Q: What does GGA-PBEsol give for RhTeY [F4̄3m, #216]?
A: The ΔHf is -1.13 eV/atom.

Q: What does r²SCAN give for AmAt2·2H2O [C2/c]?
A: The ΔHf is -1.17 eV/atom.

Task: estimate the r²SCAN result for SrLaIr [Cmcm].
Answer: ΔHf -0.47 eV/atom

Q: What does r2SCAN+U give for Ba₂Co₃F₁₀ [C2/m, #12]?
A: The ΔHf is -3.11 eV/atom.

Task: estimate the r²SCAN result for Co₂InLa [Pmma, #51].
Answer: ΔHf -0.22 eV/atom

Q: What does GGA-PBEsol give for AgBiNa₂ [Cmcm, #63]?
A: The ΔHf is -0.27 eV/atom.

Q: What does r²SCAN give for AlCNSi [Pmc2₁, #26]?
A: The ΔHf is -0.84 eV/atom.

Task: estimate the r²SCAN result for lammerite-beta (Cu3(AsO4)2) [P21/c].
Answer: ΔHf -1.07 eV/atom

Task: estimate the r2SCAN+rVV10 result for GaMgTm [P6̄2m, #189].
Answer: ΔHf -0.56 eV/atom

Q: What does r2SCAN+D3(BJ) give for C₃HfNbTa [Imm2, #44] (remark: doubtful: it includes the strain energy of another functional's geometry)?
A: The ΔHf is -0.89 eV/atom.

Q: What does r²SCAN give for a random mixed crystal of Al₄C₂.₈₇₅Si₀.₁₂₅ [R3̄m, #166]?
A: The ΔHf is -0.14 eV/atom.

Task: estimate the MACE-MPA-0 (machine-learned potential) result for CrB-type YGe [Cmcm].
Answer: ΔHf -0.91 eV/atom

Task: estimate the r²SCAN result for AgF₆Fr₂Ga [Fm3̄m, #225].
Answer: ΔHf -2.65 eV/atom

Q: What does GGA-PBEsol give for In₂NdRh [Cmcm, #63]?
A: The ΔHf is -0.63 eV/atom.

Task: estimate the SevenNet-0 (machine-learned potential) result for InAl2As2Sb [P3m1].
Answer: ΔHf -0.31 eV/atom

Q: What does LDA give for TiTaSb [I4/mmm]?
A: The ΔHf is -0.37 eV/atom.

Q: What does HSE06+D3(BJ) give for AsP₅ [Cm, #8]?
A: The ΔHf is 0.04 eV/atom.

Q: What does r²SCAN give for Cr2FePd9 [P4/mmm]?
A: The ΔHf is -0.15 eV/atom.

Task: estimate the r2SCAN+U+rVV10 result for In2VCl2F2 [C2/m].
Answer: ΔHf -1.78 eV/atom

Q: What does SevenNet-l3i5 (machine-learned potential) give for Ru₄W [I4/m, #87]?
A: The ΔHf is 0.02 eV/atom.

As measured, CoO (Fm-3m) has a formation enthalpy of -237.9 kJ/mol.
Task: estimate the PET-OMATPES (a learned potential that was trained on r2SCAN), at its own relaxed structure and not DFT's result for rock-salt cobalt monoxide.
Answer: ΔHf -1.02 eV/atom

Task: estimate the r²SCAN result for BiCZr₂ [R3̄m, #166].
Answer: ΔHf -0.71 eV/atom

Task: estimate the r²SCAN result for SrInSn [P-6m2].
Answer: ΔHf -0.54 eV/atom

Q: What does r2SCAN+SOC give for AlBGa₂N₄ [R3m, #160]?
A: The ΔHf is -0.79 eV/atom.

Q: What does r²SCAN give for NiO₁₈V₁₁ [P1, #1]?
A: The ΔHf is -2.56 eV/atom.

Q: What does r²SCAN give for Mn₃MoO₆ [R3, #146]?
A: The ΔHf is -2.04 eV/atom.

Task: estimate the rVV10 result for BiSeCl [P63mc] (remark: doubtful: it includes the strain energy of another functional's geometry).
Answer: ΔHf -0.74 eV/atom

Q: What does r²SCAN give for trirutile-type nickel tantalate?
A: The ΔHf is -2.69 eV/atom.

Q: What does r²SCAN give for Fe₄O₅ [Cmcm, #63]?
A: The ΔHf is -1.50 eV/atom.

Task: estimate the HSE result for TiMo3W2PtAl [Pm].
Answer: ΔHf -0.18 eV/atom

Task: estimate the r2SCAN+U result for Cl₆In₂Pu [P2₁/c, #14].
Answer: ΔHf -1.58 eV/atom

In the lab, KFeO2 (Pbca) shows a formation enthalpy of -691 kJ/mol (298 K, thermochemical tables).
Q: What does r²SCAN give for KFeO₂ (potassium ferrite) [Fdd2, #43]?
A: The ΔHf is -1.71 eV/atom.